First-principles data

Formula & Symmetry & Method & Volume [Å³/atom] & experimental value \\
\hline
C15 TiCo$_2$ & - & DFT-r2SCAN & 12 & volume = 12.55 Å³/atom (diffraction) \\
La2Ir3AuGe4 & P-4m2 & DFT-r2SCAN & 19 & - \\
C$_{10}$H$_4$Sb$_2$S$_2$ & #14 & rVV10 & 15 & - \\
Ti$_2$TaAlC$_2$ & #186 & DFT-PBEsol & 13 & - \\